Computed values

CaMgTaN3 in P21/m
functional: r²SCAN-L
calculated smallest direct gap: 1.308 eV

ordered InP₀.₅As₀.₅ in #11
functional: evGW0@r²SCAN
calculated smallest direct gap: 0.701 eV

Ca₄BiTe₂I in #139
functional: DFT (LDA)
calculated smallest direct gap: 0.790 eV

α-V₂O₅, -1% biaxial strain parallel to (001)
functional: DFT-HSE06
calculated smallest direct gap: 3.829 eV
experiment: unstrained V2O5 (Pmmn): smallest direct gap 2.3 eV (powder, diffuse reflectance)

chalcopyrite ZnGeAs₂ in #122, uniaxial strain ε = +0.8% along [100]
functional: r²SCAN0
calculated smallest direct gap: 1.774 eV
experiment: unstrained ZnGeAs2 (chalcopyrite, I-42d): band gap 1.15 eV (at Γ)

GaAl2As3 in P3m1
functional: GLLB-SC
calculated smallest direct gap: 1.903 eV

CsBeBrCl₂ in #9, uniaxial strain ε = -1.2% along [100]
functional: DFT-HSE06
calculated smallest direct gap: 6.458 eV

C₂HCl₅ in #62, uniaxial strain ε = +0.8% along [001]
functional: SCAN0
calculated smallest direct gap: 7.186 eV

KScIn₂I₅Cl in #1
functional: DFT-r2SCAN
calculated smallest direct gap: 2.241 eV

InGaSTe in #6, -1% biaxial strain parallel to (001)
functional: DFT-HSE06
calculated smallest direct gap: 1.802 eV

Li₂CdSiS₂Te₂ in #5, keeping the Li₂ZnSiS₂Te₂ lattice
functional: DFT-r2SCAN
calculated smallest direct gap: 2.454 eV

CdPbGeO₄ in #26, -0.8% biaxial strain parallel to (100)
functional: DFT-HSE06
remark: doubtful
calculated smallest direct gap: 0.345 eV